Simulation summary

## C15 ZrMn2
SOGGA results
remark: doubtful: it includes the strain energy of another functional's geometry
E_f: -0.23 eV per atom
expt.: ZrMn2 (P63/mmc): formation enthalpy = -74.1 kJ/mol (powder, high-temperature direct synthesis calorimetry)

## Pd2Te (space group P63/mmc, No. 194)
DFT-r2SCAN results
E_f: -0.25 eV per atom

## Li2NbVSe4 (space group P-6m2, No. 187)
r2SCAN-L results
E_f: -1.09 eV per atom

## Sr3Rh7Sn2 (space group R-3m, No. 166)
DFT-r2SCAN results
E_f: -0.42 eV per atom

## Ru7Al (space group Fm-3m)
DFT-HSE06 results
E_f: 0.05 eV per atom

## SrFeNpO5 (space group C2/c)
r2SCAN+U results
E_f: -2.85 eV per atom

## Sr2Ni3 (space group P-3m1, No. 164)
MS-B86bl results
E_f: -0.02 eV per atom

## AgCu2InSe4 (space group I-42m)
r2SCAN+SOC results
remark: doubtful: it includes the strain energy of another functional's geometry
E_f: -0.33 eV per atom

## NbAsO4 (space group Pnma, No. 62)
r2SCAN+D4 results
E_f: -2.23 eV per atom

## W2CrIr9 (space group P4/mmm, No. 123)
DFT-r2SCAN results
E_f: -0.31 eV per atom

## claudetite II (As2O3)
r2SCAN+rVV10 results
E_f: -1.29 eV per atom
expt.: formation enthalpy = -1.357 eV/atom (monoclinic (claudetite), 298 K)

## HfTiNbPb (space group P4mm, No. 99)
DFT-r2SCAN results
E_f: -0.13 eV per atom

## ZnCoFe4O8 (space group R3m, No. 160)
r2SCAN+U results
E_f: -1.63 eV per atom

## HfFeAl2 (space group Pnma)
DFT-r2SCAN results
E_f: -0.31 eV per atom

## Na3AlAsP (space group C2/m)
vdW-DF-C09 results
E_f: -0.54 eV per atom

## Nb5Ga2C3 (space group R-3m, No. 166)
DFT-r2SCAN results
remark: doubtful: it includes the strain energy of another functional's geometry
E_f: -0.66 eV per atom

## TcTe7S4O27F (space group P1)
r2SCAN+rVV10 results
E_f: -1.29 eV per atom

## Cr2NiPt9 (space group P4/mmm, No. 123)
DFT-r2SCAN results
E_f: -0.25 eV per atom

## Ag2MnGeTe4 (space group Pmn21, No. 31)
r2SCAN+rVV10 results
E_f: -0.17 eV per atom

## MnRh4Zn2Sn (space group P4/mmm, No. 123)
DFT-r2SCAN results
E_f: -0.52 eV per atom

## Bi6O6TeBr4 (space group R-3m, No. 166)
DFT-HSE06 results
E_f: -0.90 eV per atom

## Cr3VCN (space group Imm2, No. 44)
DFT-PBEsol results
E_f: -0.37 eV per atom

## Fe5Hg (space group Cmmm, No. 65)
DFT-r2SCAN results
remark: doubtful: it includes the strain energy of another functional's geometry
E_f: 0.24 eV per atom

## Fr3UCl6 (space group P21/c, No. 14)
r2SCAN+U results
E_f: -2.25 eV per atom

## Au5Al2 (space group C2/c, No. 15)
DFT-r2SCAN results
E_f: -0.27 eV per atom

## Zn2CrF6 (space group P21/c, No. 14)
r2SCAN+U results
E_f: -2.58 eV per atom

## orthorhombic BiTaO4
DFT-r2SCAN results
E_f: -2.42 eV per atom

## BaS2 (space group C2/c)
r2SCANh results
E_f: -1.71 eV per atom

## Ni3WO6 (space group R3, No. 146)
r2SCAN+U results
E_f: -1.60 eV per atom

## Mo4Pt (space group R-3m, No. 166)
DFT-HSE06 results
remark: doubtful: it includes the strain energy of another functional's geometry
E_f: 0.05 eV per atom

## LaCu2Zn10 (space group Fmmm)
DFT-r2SCAN results
E_f: -0.22 eV per atom

## BaAl4Se7 (space group Pc, No. 7)
vdW-DF-cx results
E_f: -1.10 eV per atom